Calculated properties

Compound	Symmetry	Case	Functional	Remark	Result	experiment
Ag3Sr	Pmmn	-	GGA-PBEsol	-	lowest ω_opt(Γ) (< 0 if imaginary) 63.54 cm⁻¹	-
Bi3EuO16V4	P-4m2	-	r²SCAN	-	VBM offset between the two spin channels 0.06 eV; absolute difference between majority- and minority-spin CBM energies 2.79 eV	-
AsBaBiCa2	P4mm	-	r2SCAN+rVV10	-	ΔE(VB1–VB2) 0.00 eV	-
Al4GaSb5	I-4m2	-	MACE-MPA-0 (machine-learned potential)	-	lowest ω_opt(Γ) (< 0 if imaginary) 48.42 cm⁻¹	-
MoIr on ZnTe(001)	-	-	r2SCAN with HSE06 band edges	this method failed its lab check	n-type barrier height 1.23 eV; p-type barrier height 0.72 eV	-
Cd2Hg2MgTe5	I-4m2	+2% strain applied along the [001] axis	HSE06	-	average strain perpendicular to the loading direction -0.769 %	-
AsInOSr	P63mc	holes	HSE06 + SOC	-	thermopower S with 1e+18 carriers/cm³ at 300 K 399 uV/K; thermopower S with 1e+19 carriers/cm³ at 300 K 212 uV/K; thermopower S with 1e+20 carriers/cm³ at 300 K 83 uV/K; thermopower S with 1e+21 carriers/cm³ at 300 K 40 uV/K	-
KS3Sn	P-1	biaxially strained by -3% in the (001) plane	GGA-PBEsol	-	lowest ω_opt(Γ) (< 0 if imaginary) 62.18 cm⁻¹	-
α-P2W	-	under +5.4% shear between [100] and [010]	LDA	-	calculated electronic band gap 0.00 eV	unstrained P2W (Cmc21): band gap 0 eV (a metal, no gap)
BiGe2LiO6	C2/c	-	HSE06	-	calculated min. direct gap 4.26 eV; calculated band gap in the presence of spin-orbit coupling 3.72 eV; calculated direct band gap with SOC 3.88 eV	-
LaLuS3	Cmcm	-	MACE-MPA-0 (machine-learned potential)	-	lowest ω_opt(Γ) (< 0 if imaginary) 51.03 cm⁻¹	-
Au3Ga2Ni6	P-1	-	r²SCAN	-	shear modulus 37 GPa; modulus of elasticity 102 GPa	-
In4S3Se5	Cm	-	HSE06+D3(BJ)	-	E_form -0.53 eV/atom	-
AgGeLa3Te7	P63	T = 300 K	r2SCAN+rVV10	-	third-order anharmonic force in classically sampled thermal configurations as a percent of the harmonic force 19; Γ_4ph as a percentage of Γ_total for heat-carrying phonons 6; percentage contribution of tunneling to thermal conductivity 14	-
α-TiNI	Pmmn	-	r2SCAN+rVV10	without LO-TO splitting	highest phonon wavenumber at q = 0 (without LO–TO splitting) 627 cm⁻¹	-
Ca3Pt2P4	C2/m	-	r²SCAN	-	number of 5d electrons per platinum atom in filled states 9.1; occupied Pt 5d band center relative to the Fermi level -3.94 eV; number of 3p electrons per phosphorus atom in filled states 4.0; occupied P 3p band center relative to the Fermi level -4.15 eV	-
CuGdRaS3	Cmcm	-	r²SCAN	-	V/N 24.4 Å3/atom	-
Al5CoCu2Ni2	P4mm	substitutional lead on the aluminum site (next to 6 Al, 4 Co and 4 Cu), 1 in every 20 substituted	MACE-MPA-0 (machine-learned potential)	-	energy of substitution 3.04 eV	-
CaPt6B2	P6/mmm	-	HSE06	-	density of states N(E) averaged over approximately EF ± 0.2 eV 0.239 states/eV per atom	-
Sr4O(SeO3)Se2	Pm	-	r²SCAN	-	NLO coefficient d_powder 4.52 pm/V; maximum SHG coefficient d for parallel pump and harmonic polarizations 7.97 pm/V; Miller's rule coefficient Δ 0.140 pm/V	-
Ga2MoO6V	C2/c	-	r2SCAN+U	-	K0 152 GPa	-
Ba3(BO3)P	P63/mmc	C on P's site	HSE06	-	(+2/+1) thermodynamic transition level above the valence band edge 0.13 eV; (+2/+1) thermodynamic transition level below the conduction band edge 2.14 eV; (+1/0) thermodynamic transition level above the valence band edge 0.80 eV; (+1/0) thermodynamic transition level below the conduction band edge 1.47 eV; (0/−1) thermodynamic transition level above the valence band edge 1.38 eV; (0/−1) thermodynamic transition level below the conduction band edge 0.89 eV	-
CaCo3Ga2	P6/mmm	Sr substituting for Ca, 1 in 6	SOGGA	doubtful: it includes the strain energy of another functional's geometry	energy of substitution 0.49 eV	-
FeMgO10Ti4	Amm2	-	r2SCAN+U and HSE06	-	largest longitudinal piezoelectric stress constant 0.23 C m⁻²; maximum longitudinal piezoelectric strain constant 1.5 pC/N; largest piezoelectric shear constant d 3.0 pC/N; magnitude of the hydrostatic piezoelectric strain constant 0.3 pC/N; maximum g33 over all directions 7.3 mV m/N; maximum thickness-mode electromechanical coupling coefficient k_t² 0.1 %	-